First-principles data

GGA-PBE run on ottemannite Sn2S3 (space group Pnma) finished: average volume per atom = 25.5 A^3/atom [experimental value: volume 23.34 Å³/atom (diffraction)]
GGA-PBEsol run on Y2NS (space group P63/mmc, #194) finished: average volume per atom = 17.3 A^3/atom